DFT results

tetragonal Na₂LiAsSe₄ (I4̄) | DFT (PBEsol) | hole mass (harmonic mean over directions): 0.895 m_e | median energy of the optical transitions: 4.473 eV
Rb2SeBr4I2 (C2/m) | r²SCAN+D4+SOC | hole mass (harmonic mean over directions): 1.026 m_e
KRbLaAsSe4 (P2/m) | DFT (PBEsol) | hole mass (harmonic mean over directions): 0.671 m_e | shear modulus (Hill average): 20.08 GPa | Young's modulus (Hill average): 51.10 GPa | Poisson's ratio (Hill average): 0.272 | longitudinal speed of sound in a polycrystal: 3.745 km/s
trigonal SnZn₂SeTe₂ (P3m1) | r2SCAN meta-GGA | hole mass (harmonic mean over directions): 0.324 m_e
monoclinic C₃ClN (P2₁/m) | rev-vdW-DF2 (remark: doubtful) | hole mass (harmonic mean over directions): 1.482 m_e
trigonal lithium silver lutetium selenide Li₃AgLu₄Se₈ (P3̄m1) | optPBE-vdW | hole mass (harmonic mean over directions): 0.366 m_e
monoclinic Sb₃GaSe₃STe₂ (Cm) | rVV10 | hole mass (harmonic mean over directions): 0.380 m_e | highest zone-centre vibration of the computed cell: 232.4 cm⁻¹ | energy of mixing from Sb3GaSe4Te2 and Sb3GaS4Te2 in the Cm structure: -7.177 meV/atom
rhombohedral Na₂LiWO₃H₃ (R3) | r2SCAN meta-GGA (remark: doubtful) | hole mass (harmonic mean over directions): 8.806 m_e
tetragonal ScZnAsO (P4/nmm) | MN12-L | hole mass (harmonic mean over directions): 0.394 m_e
Ga3Al3P4Sb2 (P3m1) | HLE17 (remark: doubtful: the gap is so narrow that the bands may be inverted) | hole mass (harmonic mean over directions): 0.252 m_e
rhombohedral Mg₂Zn₅S₅Te₂ (R3m) | r2SCAN meta-GGA | hole mass (harmonic mean over directions): 0.336 m_e
hexagonal ZnS | r²SCAN+rVV10 | hole mass (harmonic mean over directions): 0.491 m_e [lab value: hole mass = 1.4 m_e (along c, top)]
SiO2 (P212121), +1% biaxial strain in the (010) plane | r2SCAN meta-GGA | hole mass (harmonic mean over directions): 1.813 m_e
KRhSe2 (R-3m) | DFT (PBEsol) | hole mass (harmonic mean over directions): 1.174 m_e | shear modulus (Hill average): 30.56 GPa | Young's modulus (Hill average): 77.97 GPa | elastic constant C11: 128.4 GPa | elastic constant C12: 39.62 GPa
Cd2Zn4S5Te (P3), -4.5% biaxial strain in the (0001) plane | DFT (PBEsol) | hole mass (harmonic mean over directions): 0.343 m_e | energy relative to the unstrained cell: 38.61 meV/atom | mean in-plane stress, positive in tension: -6.165 GPa
CaC₂-III (C2/m) | MS2 | hole mass (harmonic mean over directions): 1.417 m_e